Calculated properties

triclinic Br6MoTl (P-1, #2)
functional: HSE06
calculated band-gap energy: 1.0 eV

hexagonal Au2Ga2Sn (P6_3/mmc, #194), recoil-free γ-ray resonance absorption by tin-119
functional: r2SCAN
Sn Mössbauer isomer shift with respect to CaSnO3 or SnO2: 2.24 mm/s
ΔE_Q(Sn): -0.77 mm/s
V_zz(Sn): 9.29 ×10²¹ V/m²
EFG asymmetry (Sn): 0.00

orthorhombic Fe17InO24 (Imm2, #44)
functional: HSE06
calculated band-gap energy: 0.9 eV

La2O2(CO3) (Ama2)
functional: r2SCAN
bulk modulus B_0: 115 GPa

Fm-3m KBr(100) on P63/m LaBr3(11-20)
functional: r²SCAN+rVV10
work of separation per unit area: 0.130 J m⁻²
shortest film–substrate distance: 3.61 angstrom
potential step due to the interface dipole: 0.0510 eV

orthorhombic AlGaTe3 (Cmc2_1, #36)
functional: rev-vdW-DF2
volume per atom: 29 Å³ per atom

YVO3 (Pnma)
functional: HSEsol
volume per atom: 11 Å³ per atom
experimental value: volume = 11.14 Å³/atom (diffraction)

orthorhombic O3Rb3Tc (Cmcm, #63)
functional: r2SCAN
d_NN(Tc–O): 1.83 angstrom
d_NN(Rb–O): 2.84 angstrom

monoclinic BF5Fe (C2/c, #15)
functional: r²SCAN+U
hole effective mass along the b axis: 32 m_e
hole effective mass along the a axis: 44 m_e

rhombohedral Al2MgS2Se2 (R-3m, #166)
functional: r²SCAN+rVV10
calculated band-gap energy: 2.8 eV

tetragonal Ag2LaSr2 (P4/mbm, #127)
functional: r2SCAN
luminous transmittance of a 10 nm thick film: 37 %
spectral width of the indefinite-permittivity range: 0.00 eV
absorptive part ε_2 of the interband dielectric function averaged from 800 to 2500 nm: 33

hexagonal Ga11Zn (P6/mmm, #191)
functional: r2SCAN
interband contribution to ε_2 at 3 eV: 3.7
interband contribution to ε_2 at 5 eV: 0.80

Sr2MgAu (P4/mmm), (110) surface, 16.1 Å film
functional: LDA
electron work function: 2.8 eV

orthorhombic GeRuSe (Pmn2_1, #31)
functional: r2SCAN
slope of E_g versus pressure: 2.9 meV/GPa
calculated band gap volume deformation potential: -0.39 eV
calculated V(∂E_g^dir/∂V): -0.85 eV
inverse volume compressibility: 137 GPa

monoclinic B2Co2Ta (P2_1/m, #11)
functional: r2SCAN
free-carrier plasma energy without interband screening: 3.21 eV
smallest principal value of unscreened ħω_p: 2.71 eV
first (lowest) plasmon energy: 22.16 eV
solar-weighted absorptance of an optically thick sample: 43 %
luminous transmittance of a 10 nm thick film: 20 %
spectral width of the indefinite-permittivity range: 0.00 eV

bcc Na (100)/rhombohedral CuGaO2 (01-12) stack
functional: r²SCAN+rVV10
remark: this method failed a lab check: work of separation
work of separation per unit area: 0.64 J m⁻²

cubic CuSbSn (F-43m, #216)
functional: PBEsol
isotropic aggregate V_P: 3.575 km/s
polycrystalline shear wave velocity: 1.450 km/s
Debye characteristic temperature from elastic data: 173.2 K

hexagonal GeTaW (P-62m, #189)
functional: r2SCAN
shear modulus of elasticity: 113 GPa
tensile modulus: 294 GPa
Poisson's coefficient ν: 0.30
ρ_calc: 15.2 g/cm³
inverse volume compressibility: 243 GPa
universal anisotropic index: 0.17

tetragonal ordered Mg0.5Zn0.5Ag3 (P4/mmm, #123)
functional: r2SCAN
number of 4d electrons per silver atom in filled states: 9.9
Ag 4d-band center vs. E_F (occupied states): -5.09 eV
number of 3d electrons per zinc atom in filled states: 10
Zn 3d-band center vs. E_F (occupied states): -7.68 eV

monoclinic O4PbTc (P2_1/c, #14)
functional: r2SCAN
magnetization: 0.13 T
spin polarization P at the Fermi energy: 100 %

cubic At6Cs2GdK (Fm-3m, #225)
functional: r²SCAN+rVV10
calculated band-gap energy: 2.4 eV

tetragonal In2Pt3W (P4/mmm, #123)
functional: PBEsol
D(E) averaged from about 0.2 eV below to about 0.2 eV above E_F: 0.570 states/eV per atom
Hill-averaged shear modulus G_H: 46.66 GPa
Hill-averaged Young's modulus: 129.7 GPa
elastic stiffness c11: 260.8 GPa
elastic stiffness c12: 164.2 GPa
elastic stiffness c13: 163.3 GPa

orthorhombic C4H8N2O4 (Pbca, #61)
functional: r²SCAN + spin-orbit coupling
r²SCAN energy gap with spin-orbit interaction: 5.19 eV

orthorhombic CdCsGdSe3 (Cmcm, #63), T/K = 300
functional: r²SCAN+rVV10
a-axis lattice thermal conductivity: 2.0 W/(m K)
lattice thermal conductivity along the b axis: 0.61 W/(m K)
κ_lat (c axis): 1.3 W/(m K)

hexagonal hafnium (P6_3/mmc, #194)
functional: PBEsol + spin-orbit coupling
ω_p (E ∥ a): 4.5 eV
plasma energy along the c axis: 4.3 eV

Ca9Zr5Sn4N18 (C2/m)
functional: r²SCAN+rVV10
ΔH_f: -1.3 eV atom⁻¹

tetragonal BiGaHf2Pt2 (I-42d, #122)
functional: r2SCAN
d_NN(Hf–Pt): 2.64 angstrom
d_NN(Pt–Ga): 2.68 angstrom
d_NN(Pt–Bi): 2.79 angstrom

epsilon-Bi2O3 (Pccn)
functional: r2SCAN
volume per atom: 18 Å³ per atom
experimental value: volume = 17.62 Å³/atom (293 K, diffraction)

Ta4SiC2 (P63/mmc), (10-13) surface
functional: r2SCAN
E_surf: 2.8 J m⁻²

ZrTe3 (Cmcm), (041) surface
functional: r²SCAN+D4
E_surf: 0.2 J m⁻²

orthorhombic MnPt2 (Cmcm, #63)
functional: r2SCAN
ΔH_f: -0.6 eV atom⁻¹

monoclinic NiSiTa (P2_1/m, #11)
functional: r2SCAN
resistivity–mean free path product along the worst axis: 45.7 ×10⁻¹⁶ Ω m²